{"formula": "Pd4Se", "sg": "Cmcm", "xc": "a learned potential, harmonic, on a structure that the potential relaxed and DFT didn't", "ratio of the lowest phonon gap's upper edge to its lower (1 if there is no gap) by a learned potential": 1, "zero-point energy by a learned potential [meV per atom]": 27.7, "vibrational entropy at 298 K by a learned potential [J/(mol K)]": 180.0, "expt.": "Pd4Se (P-421c): standard entropy = 200.1 J/(mol K) (298.15 K, adiabatic calorimetry)"}
{"formula": "Be2C2Sc", "sg": "P-3m1", "case": "element: C", "xc": "PET-MAD, harmonic (on a structure that the potential relaxed and DFT didn't)", "ratio of the lowest phonon gap's upper edge to its lower (1 if there is no gap) by a learned potential": 1, "zero-point energy by a learned potential [meV per atom]": 89.0, "vibrational entropy at 298 K by a learned potential [J/(mol K)]": 53.0, "harmonic heat capacity at 298 K by a learned potential [J/(mol K)]": 81.0, "mean frequency of C's vibrations by a learned potential [cm⁻¹]": 529, "root-mean-square displacement of C along one axis at 298 K by a learned potential [Å]": 0.062}
{"formula": "scandium monoselenide (ScSe)", "sg": "P63/mmc", "xc": "PET-OMAD, harmonic (on a structure that the potential relaxed and DFT didn't)", "ratio of the lowest phonon gap's upper edge to its lower (1 if there is no gap) by a learned potential": 1, "zero-point energy by a learned potential [meV per atom]": 31.2, "vibrational entropy at 298 K by a learned potential [J/(mol K)]": 65.6, "harmonic heat capacity at 298 K by a learned potential [J/(mol K)]": 47.0}
{"formula": "CsPaSe3", "sg": "Pm-3m", "case": "element: Cs", "xc": "PET-MAD, harmonic (on a structure that the potential relaxed and DFT didn't)", "ratio of the lowest phonon gap's upper edge to its lower (1 if there is no gap) by a learned potential": 1, "zero-point energy by a learned potential [meV per atom]": 17.7, "vibrational entropy at 298 K by a learned potential [J/(mol K)]": 241.0, "harmonic heat capacity at 298 K by a learned potential [J/(mol K)]": 122.0, "frequency of the octahedra's tilt (negative if imaginary) by a learned potential [cm⁻¹]": 25, "mean frequency of Cs's vibrations by a learned potential [cm⁻¹]": 62}
{"formula": "Al(SeO3)Br·6H2O", "sg": "R3", "xc": "a learned potential, harmonic, on a structure that the potential relaxed and DFT didn't", "ratio of the lowest phonon gap's upper edge to its lower (1 if there is no gap) by a learned potential": 1.04, "zero-point energy by a learned potential [meV per atom]": 190.1, "vibrational entropy at 298 K by a learned potential [J/(mol K)]": 343}
{"formula": "Mg4Sn3Sr", "sg": "P4/mmm", "case": "element: Sr", "xc": "a learned potential, harmonic, on a structure that the potential relaxed and DFT didn't", "ratio of the lowest phonon gap's upper edge to its lower (1 if there is no gap) by a learned potential": 1.27, "zero-point energy by a learned potential [meV per atom]": 27.8, "vibrational entropy at 298 K by a learned potential [J/(mol K)]": 298.4, "mean frequency of Sr's vibrations by a learned potential [cm⁻¹]": 75, "root-mean-square displacement of Sr along one axis at 298 K by a learned potential [Å]": 0.133}
{"formula": "Re4ScSi2", "sg": "Cmmm", "case": "element: Sc", "xc": "a learned potential, harmonic, on a structure that the potential relaxed and DFT didn't", "ratio of the lowest phonon gap's upper edge to its lower (1 if there is no gap) by a learned potential": 1.58, "zero-point energy by a learned potential [meV per atom]": 39.2, "vibrational entropy at 298 K by a learned potential [J/(mol K)]": 204.4, "mean frequency of Sc's vibrations by a learned potential [cm⁻¹]": 150, "root-mean-square displacement of Sc along one axis at 298 K by a learned potential [Å]": 0.089}
{"formula": "La3O4", "sg": "P-3m1", "xc": "PET-MAD, harmonic (on a structure that the potential relaxed and DFT didn't)", "ratio of the lowest phonon gap's upper edge to its lower (1 if there is no gap) by a learned potential": 1, "zero-point energy by a learned potential [meV per atom]": 44.6, "vibrational entropy at 298 K by a learned potential [J/(mol K)]": 193.2, "harmonic heat capacity at 298 K by a learned potential [J/(mol K)]": 152.6}
{"formula": "H6IrNa2Ni", "sg": "Fm-3m", "case": "element: H", "xc": "PET-OMat, harmonic, on a structure that the potential relaxed and DFT didn't", "ratio of the lowest phonon gap's upper edge to its lower (1 if there is no gap) by a learned potential": 1.15, "zero-point energy by a learned potential [meV per atom]": 119.4, "vibrational entropy at 298 K by a learned potential [J/(mol K)]": 144, "frequency of the octahedra's tilt (negative if imaginary) by a learned potential [cm⁻¹]": 494, "mean frequency of H's vibrations by a learned potential [cm⁻¹]": 951, "mean force constant of H by a learned potential [N/m]": 64}
{"formula": "AlLa", "sg": "Pm-3m", "xc": "a learned potential, harmonic, on a structure that the potential relaxed and DFT didn't", "ratio of the lowest phonon gap's upper edge to its lower (1 if there is no gap) by a learned potential": 1.47, "zero-point energy by a learned potential [meV per atom]": 27.4, "vibrational entropy at 298 K by a learned potential [J/(mol K)]": 76.0}
{"formula": "BaMg5Sb4", "sg": "I-4m2", "case": "element: Ba", "xc": "PET-MAD, harmonic (on a structure that the potential relaxed and DFT didn't)", "ratio of the lowest phonon gap's upper edge to its lower (1 if there is no gap) by a learned potential": 1.19, "zero-point energy by a learned potential [meV per atom]": 28.6, "vibrational entropy at 298 K by a learned potential [J/(mol K)]": 377, "harmonic heat capacity at 298 K by a learned potential [J/(mol K)]": 235, "mean frequency of Ba's vibrations by a learned potential [cm⁻¹]": 55}
{"formula": "CoH4NiTa2", "sg": "Amm2", "case": "element: H", "xc": "a learned potential, harmonic, on a structure that the potential relaxed and DFT didn't", "ratio of the lowest phonon gap's upper edge to its lower (1 if there is no gap) by a learned potential": 1.1, "zero-point energy by a learned potential [meV per atom]": 137.6, "vibrational entropy at 298 K by a learned potential [J/(mol K)]": 139.2, "mean frequency of H's vibrations by a learned potential [cm⁻¹]": 1318, "root-mean-square displacement of H along one axis at 298 K by a learned potential [Å]": 0.123}
{"formula": "CsIrCl6", "sg": "R-3", "case": "element: Cs", "xc": "a learned potential, harmonic, on a structure that the potential relaxed and DFT didn't", "ratio of the lowest phonon gap's upper edge to its lower (1 if there is no gap) by a learned potential": 1.35, "zero-point energy by a learned potential [meV per atom]": 30.8, "vibrational entropy at 298 K by a learned potential [J/(mol K)]": 303.2, "mean frequency of Cs's vibrations by a learned potential [cm⁻¹]": 55, "root-mean-square displacement of Cs along one axis at 298 K by a learned potential [Å]": 0.171}
{"formula": "BeCaLi2N2", "sg": "R-3m", "xc": "a learned potential, harmonic, on a structure that the potential relaxed and DFT didn't", "ratio of the lowest phonon gap's upper edge to its lower (1 if there is no gap) by a learned potential": 1.02, "zero-point energy by a learned potential [meV per atom]": 79.6, "vibrational entropy at 298 K by a learned potential [J/(mol K)]": 93.0}
{"formula": "InKSe6Sn2", "sg": "P1", "case": "element: K", "xc": "PET-MAD, harmonic (on a structure that the potential relaxed and DFT didn't)", "ratio of the lowest phonon gap's upper edge to its lower (1 if there is no gap) by a learned potential": 1.54, "zero-point energy by a learned potential [meV per atom]": 22.7, "vibrational entropy at 298 K by a learned potential [J/(mol K)]": 448, "harmonic heat capacity at 298 K by a learned potential [J/(mol K)]": 240, "mean frequency of K's vibrations by a learned potential [cm⁻¹]": 51}
{"formula": "TaVH3", "sg": "P4/nmm", "case": "element: H", "xc": "PET-OMat, harmonic, on a structure that the potential relaxed and DFT didn't", "ratio of the lowest phonon gap's upper edge to its lower (1 if there is no gap) by a learned potential": 4.13, "zero-point energy by a learned potential [meV per atom]": 155.3, "vibrational entropy at 298 K by a learned potential [J/(mol K)]": 69.0, "mean frequency of H's vibrations by a learned potential [cm⁻¹]": 1275, "mean force constant of H by a learned potential [N/m]": 97, "root-mean-square displacement of H along one axis at 0 K by a learned potential [Å]": 0.117}